Simulation summary

| Compound | Space group | System | Functional | Remark | Result | measured |
|---|---|---|---|---|---|---|
| triclinic C13H15N5O2S | P-1 | - | r2SCAN+rVV10 | - | formation energy -0.2 eV per atom | - |
| cubic In14Co7Zr9 | Fm-3m | - | DFT (r2SCAN) | - | vibrational free energy (50 K) 26 meV/atom; vibrational free energy (100 K) 21 meV/atom; vibrational free energy (200 K) -1 meV/atom; vibrational free energy (298 K) -35 meV/atom; vibrational free energy (600 K) -180 meV/atom; vibrational free energy (1000 K) -434 meV/atom | - |
| orthorhombic Cu4Na3S4 | Pbam | - | DFT (r2SCAN) | - | interband ε2 (3 eV) 2.1; interband ε2 (5 eV) 4.9 | - |
| rhombohedral SrB2S4 | R-3 | under biaxial strain of +3% in the (0001) plane | hybrid DFT (HSE06) | - | lattice constant a 8.925 Å; lattice constant c 21.73 Å; density 2.367 g/cm³; mean distance to the nearest neighbour 1.993 Å; shortest distance from B to its first shell of neighbours 1.795 Å; longest distance from B to its first shell of neighbours 1.815 Å | unstrained SrB2S4 (R-3): a = 8.605, c = 21.542 Å (diffraction) |
| tetragonal FeSr2O3Br | P4/nmm | temperature: 300 K | r2SCAN+U+rVV10 | - | frequency below which heat is carried in 100 nm grains (50%) 77 cm-1; frequency below which heat is carried in 100 nm grains (90%) 328 cm-1 | - |
| orthorhombic Al2HfSc5 | Pbam | - | DFT (r2SCAN) | - | plasma frequency 2.55 eV; rms Fermi velocity 2.66 ×10⁵ m/s; resistivity times mean free path 22.4 ×10⁻¹⁶ Ω m²; lowest plasma frequency 2.35 eV; highest plasma frequency 2.66 eV; resistivity times mean free path along best axis 20.6 ×10⁻¹⁶ Ω m² | - |
| monoclinic Nb3Hf2Te4 | Cm | under +2.4% shear between [001] and [010] | HISS | - | density of states within about 0.2 eV of the Fermi level 0.297 states/eV per atom | - |
| orthorhombic Au2Sc5 | Ibam | - | DFT (r2SCAN) | - | mean Bader basin volume (Sc) 13.9 Å³; mean Bader basin volume (Au) 41.3 Å³ | - |
| Ru2HfSi | Fm-3m | neutral Ru vacancy, Ru-rich | DFT (r2SCAN) | - | formation energy 0.9 eV | - |
| rhombohedral AlB3N3As | R3m | - | DFT (r2SCAN) | - | lattice constant a 2.900 Å; lattice constant c 29.35 Å; density 4.109 g/cm³; mean distance to the nearest neighbour 1.608 Å | - |
| tetragonal BeZn2S3 | P-4m2 | (201)-oriented surface | DFT (r2SCAN) | - | surface energy 0.7 J/m² | - |
| tetragonal Cu3BiS4 | I-42m | - | DFT (r2SCAN) | - | nearest neighbours (Cu–S) 2.27 Å; nearest neighbours (Bi–S) 2.63 Å | - |
| 4H-SiC | P63mc | (S_C + P_Si) complex | hybrid DFT (HSE06) | - | transition level above valence band (+3/+2) 1.34 eV; transition level below conduction band (+3/+2) 1.80 eV; transition level above valence band (+2/+1) 1.38 eV; transition level below conduction band (+2/+1) 1.76 eV | - |
| rhombohedral IrCo2Sc4 | R-3m | - | DFT (r2SCAN) | - | plasma frequency 2.10 eV; rms Fermi velocity 2.95 ×10⁵ m/s; resistivity times mean free path 36.0 ×10⁻¹⁶ Ω m²; lowest plasma frequency 2.06 eV; highest plasma frequency 2.12 eV; resistivity times mean free path along best axis 35.0 ×10⁻¹⁶ Ω m² | - |
| Hg3CdH4 | Immm | - | r2SCAN+rVV10 | - | resistivity times mean free path along worst axis 752 ×10⁻¹⁶ Ω m² | - |
| cubic Rh7Sb | Fm-3m | - | DFT (r2SCAN) | - | plasma frequency 5.61 eV; rms Fermi velocity 4.01 ×10⁵ m/s; resistivity times mean free path 6.90 ×10⁻¹⁶ Ω m² | - |
| cubic CoVAs | F-43m | - | DFT (r2SCAN) | - | states at the Fermi level per eV per atom of its element (V 3d) 1.47; states at the Fermi level per eV per atom of its element (Co 3d) 0.78; states at the Fermi level per eV per atom of its element (As 4s) 0.011; states at the Fermi level per eV per atom of its element (As 4p) 0.10 | - |
| tetragonal RuBa2O5 | I4mm | - | DFT (r2SCAN) | - | hole Frohlich coupling 5.36; hole polaron binding 179 meV; hole polaron mass 15 m_e; mean longitudinal polar phonon 31 meV | - |
| rhombohedral ZnCrTiP3O12 | R3c | - | r2SCAN+U and HSE06 | - | largest longitudinal e 0.12 C/m²; largest longitudinal d 0.5 pC/N; largest shear d 1.0 pC/N; size of hydrostatic d 0.5 pC/N; largest longitudinal g 6.3 mV m/N; largest thickness coupling k2 0.1 % | - |
| cubic AuAgMgY | F-43m | - | DFT (r2SCAN) | - | unscreened plasma energy of free electrons 5.75 eV; lowest plasmon 11.54 eV; plasmonic quality −ε1/ε2 at 633 nm 1.7; sunlight absorbed by an opaque piece 30 %; daylight through a 10 nm film 59 %; mean interband ε2 from 800 to 2500 nm 29 | - |
| L1₂-ordered AgPd3 | - | - | DFT (r2SCAN) | - | permittivity at 633 nm (ε1) -11; permittivity at 633 nm (ε2) 17 | - |
| Cs4PuCl6 | Cmce | - | r2SCAN+U | - | mean Bader charge (Cs) 0.86 e; mean Bader charge (Pu) 1.55 e; mean Bader charge (Cl) -0.83 e | - |
| Ho on a 4H-SiC(0001) substrate | - | - | r2SCAN with HSE06 band edges | this method failed its lab check; 4f levels left out | electron barrier 1.36 eV; hole barrier 1.77 eV | - |
| orthorhombic Au3Ba2 | Cmcm | (010)-oriented surface, Ba termination above Au | DFT (r2SCAN) | - | work function 2.1 eV | - |